Lanthanum
Ionization energy: 5.58 eV

Ruthenium
Ionization energy: 7.36 eV